DFT results

We ran r2SCAN+U on Sr2CoMnO6 (Fm-3m) and found that its ρ is 5.63 g/cm3, its energy relative to competing phases is 64 meV/atom and its total DOS at the Fermi energy is 0.41 per eV per atom. We ran PBE on NbSiAs (P4/nmm, #129) and found that its density of electronic states g(E) within roughly 0.2 eV on either side of the Fermi level is 0.208 states/eV per atom. We ran PBEsol on Mo2AsB (P-6m2) (remark: without LO-TO splitting) and found that its highest Γ-point phonon frequency is 616 1/cm. When HfSBr2 (Immm, #71) is calculated with r2SCAN+rVV10 (remark: or more), the hole effective mass in the heaviest direction is 50 m_e. We ran optB86b-vdW on intermetallic W3Nb2 (R-3m, #166) and found that its cell volume per atom is 16.6 Å³ per atom. We ran PBEsol on L12 MgAg3 (-1.6% biaxial strain in the (001) plane) and found that its cell volume per atom is 16.8 Å³ per atom. Experimentally, unstrained MgAg3 (Pm-3m) has a volume of 17.34 Å³/atom (diffraction). When Zn(NH3)CN2 (Fdd2, #43) is calculated with r2SCAN+rVV10, the heat of formation is -0.26 eV atom⁻¹. We ran r2SCAN on LiAgS (P4/nmm) and found that its cell volume per atom is 17.4 Å³ per atom. When intermetallic Li6AlSn (P4/mmm, #123) is calculated with r2SCAN, the ρ is 2.23 g/cm3, the energy relative to competing phases is 75 meV/atom, the crystal binding energy relative to isolated atoms is 2.28 eV atom⁻¹ and the total DOS at the Fermi energy is 0.35 per eV per atom. When purple plague (AuAl2) (Fm-3m, #225) (-0.8% biaxial strain in the (110) plane) is calculated with PBEsol, the calculated energy band gap is 0.00 eV. Experiment gives unstrained AuAl2 (Fm-3m) a band gap of 0 eV (a metal, no gap). When bismuth orthoborate (P6_322, #182) is calculated with r2SCAN+rVV10, the heat of formation is -2.00 eV atom⁻¹. We ran SevenNet-0 (machine-learned potential) on intermetallic Ta2IrCu (I4/mmm, #139) (remark: without LO-TO splitting) and found that its highest Γ-point phonon frequency is 198 1/cm. We ran PBE on a double perovskite BYNO(110) slab (9.0 Å film) and found that its surface IP is 5.30 eV. When Li5TeI3 (P-3m1, #164) is calculated with HSE06, the calculated energy band gap is 3.35 eV. When K2NiF4-type barium orthostannate (-0.8% uniaxial strain along [001]) is calculated with GLLB-SC, the calculated minimum direct energy gap is 5.609 eV. When L12 Ag3Au (on the lattice of Ag3In) is calculated with PBEsol, the electron-phonon coupling constant λ is 0.180 and the electron mean free path λ (300 K) is 32.78 nm. We ran PBE on hexagonal close-packed magnesium (+3% biaxial strain in the (10-10) plane) and found that its wavenumber of the lowest-lying optical phonon at the Brillouin zone centre (negative if imaginary) is 101.3 1/cm. We ran r2SCAN on Ti5Sb3Se (P6_3/mcm, #193) (remark: the magnetic order is undecided) and found that its maximum local moment m_max is 0.09 μ_B, its net magnetization is 0.02 T, its modulus of the electron spin polarization P(EF) is 10 % and its energy of the lowest non-ferromagnetic order relative to the ferromagnetic state is 1 meV per magnetic atom. We ran r2SCAN+U on Li2MnVF6 (lithium manganese vanadium fluoride) (R3, #146) and found that its cell volume per atom is 11.0 Å³ per atom. We ran PBE on a sheet of MnFeSe2 (manganese iron selenide) (P-4m2, #115) (4 layers) and found that its calculated energy band gap is 0.00 eV. When Co4Al3Fe (Im-3m) is calculated with PBE, the bulk modulus B0 is 186 GPa. We ran r2SCAN+U on brownmillerite-type Sr2MnGaO5 and found that its calculated min. direct gap is 1.63 eV. When HfMnAs2 (hafnium manganese arsenide) (P6_3mc, #186) is calculated with r2SCAN, the heat of formation is -0.78 eV atom⁻¹. We ran r2SCAN+rVV10 on As4TeSe5 (P21) and found that its cell volume per atom is 26.9 Å³ per atom.